DFT results

* Föppl-structure lithium peroxide, at a pressure of 6 GPa: PBEsol volume per atom 7 Å3/atom; vs experiment: LiO (P63/mmc) at ambient pressure: volume = 8.47 Å³/atom (diffraction)
* hexagonal close-packed ruthenium metal, at a pressure of 4.5 GPa: PBEsol change in cell volume -1.248 %
* zinc-blende ZnO: PBE+U relative energy vs. the wurtzite polymorph 8.15 meV per atom
* Ta2GeC (P63/mmc, hexagonal): r2SCAN total magnetic moment per atom 0.0 μB/atom
* AlIn2P2As (I-4m2, tetragonal): GFN1-xTB (tight binding) Voigt–Reuss–Hill shear modulus 22.76 GPa, Young's modulus (Voigt–Reuss–Hill average) 61.19 GPa, C11 104.0 GPa, C12 40.74 GPa, C13 55.04 GPa, C33 81.28 GPa
* PbBa2TeO6 (R-3, rhombohedral): PBEsol total magnetic moment per atom 0.0 μB/atom
* Pd2Ca3 (R-3, rhombohedral): r2SCAN total magnetic moment per atom 0.0 μB/atom
* Rb4ICl3 (Pm-3m, cubic): PBE+D3 calculated E_gap 4.3 eV
* Cu2Sr2O5 (P4/mmm, tetragonal): r2SCAN formation enthalpy -1.7 eV atom⁻¹
* Bi2HfRb4S (Pm, monoclinic): r2SCAN+rVV10 volume per atom 41 Å3/atom
* Mg2ZnBN3 (P63/mmc): r2SCAN+rVV10 with independent particles and HSE06's gap, at long wavelengths Δn(ω→0) in the IPA 0.039, independent-particle refractive index in the long-wavelength limit 2.08
* SrNaP (P-62m, hexagonal): G0W0 with the Wannier-Mott model (from r2SCAN) lowest direct excitonic transition energy from G₀W₀ and the Bethe–Salpeter equation 2.49 eV
* NiPdGe (P4/nmm, tetragonal): SevenNet-l3i5 (machine-learned potential) formation enthalpy -0.5 eV atom⁻¹
* RbYO2 (R-3m), (10-14) surface: band alignment in G0W0 (on r2SCAN's bands) surface G0W0 ionization potential 5.40 eV, EA (G0W0, most stable surface) -0.63 eV
* SrPbP2S6 (P21): HSE06 calculated E_gap 3.5 eV
* α-quartz SiO2 (P3121), +1% biaxial strain in the (0001) plane, other dimensions held: HSE06@PBE calculated E_gap 7.6 eV; vs experiment: unstrained SiO2 (quartz, P3121): band gap = 9.0 eV (approximate)
* Hf2ZrSe6, sheet: PBEsol E_vac − E_CBM 5.1 eV
* Sn5AgSb3P (R3m, rhombohedral): r2SCAN width of the photon-energy range with indefinite permittivity 0.00 eV, CIELAB chroma 1, CIE 1976 lightness (L*) 92, red–green coordinate a* 0.00, b* component in CIE L*a*b* color space 0.00, smallest principal plasma frequency ħω_p 4.12 eV
* HfSiC2 (R3m, rhombohedral), ε_[1-100] = +1%, uniaxial: r2SCAN m_h* (harmonic average over directions) 1.048 mₑ
* La2PdH3O2 (C2/m): r2SCAN theoretical density 6.40 g/cm3, atomization energy per atom 4.97 eV atom⁻¹
* wurtzite aluminum nitride (P63mc, hexagonal), at a pressure of 3 GPa: PBE0@PBE calculated E_gap 6.3 eV; vs experiment: AlN (2H, P63mc) at ambient pressure: band gap = 6.2 eV (direct)
* lithium hexafluoromanganate(IV) (I41/amd, tetragonal): r2SCAN formation enthalpy -2.9 eV atom⁻¹
* Cu2SrSb2 (P4/nmm, tetragonal): r2SCAN bulk modulus B_0 67 GPa
* Ca6N (P-3m1, trigonal): r2SCAN+rVV10 maximum local magnetic moment 0.04 Bohr magnetons, volume magnetization μ_0M 0.01 T, magnitude of the spin polarization at the Fermi level 11 %